Simulation summary

[a learned potential, on a structure that the potential relaxed and DFT didn't] Cu9Eu2In8 (R-3m): V_MLIP (MLIP-relaxed geometry, not DFT-relaxed) = 18.04 Å3/atom, formation energy from a machine-learning potential on its own relaxed structure without DFT relaxation = -0.202 eV/atom, ΔE_MLIP vs. competing phases (MLIP-relaxed, not DFT-relaxed) = 36 meV atom⁻¹
[a learned potential, on a structure that the potential relaxed and DFT didn't] Be2O7Ta2 (Pnma): V_MLIP (MLIP-relaxed geometry, not DFT-relaxed) = 9.30 Å3/atom, formation energy from a machine-learning potential on its own relaxed structure without DFT relaxation = -3.025 eV/atom, ΔE_MLIP vs. competing phases (MLIP-relaxed, not DFT-relaxed) = 83 meV atom⁻¹
[a learned potential, on a structure that the potential relaxed and DFT didn't] B2FeRh4Sc2Si (P4/mbm): V_MLIP (MLIP-relaxed geometry, not DFT-relaxed) = 12.24 Å3/atom, formation energy from a machine-learning potential on its own relaxed structure without DFT relaxation = -0.883 eV/atom, ΔE_MLIP vs. competing phases (MLIP-relaxed, not DFT-relaxed) = -21 meV atom⁻¹
[a learned potential, on a structure that the potential relaxed and DFT didn't] BeLiP (P63mc): V_MLIP (MLIP-relaxed geometry, not DFT-relaxed) = 11.86 Å3/atom, formation energy from a machine-learning potential on its own relaxed structure without DFT relaxation = -0.646 eV/atom, ΔE_MLIP vs. competing phases (MLIP-relaxed, not DFT-relaxed) = 40 meV atom⁻¹; vs experiment: BeLiP (P4/nmm): volume 13.15 Å³/atom (diffraction)
[a learned potential, on a structure that the potential relaxed and DFT didn't] CuN2Re (P63/mmc): V_MLIP (MLIP-relaxed geometry, not DFT-relaxed) = 9.91 Å3/atom, formation energy from a machine-learning potential on its own relaxed structure without DFT relaxation = 0.280 eV/atom, ΔE_MLIP vs. competing phases (MLIP-relaxed, not DFT-relaxed) = 304 meV atom⁻¹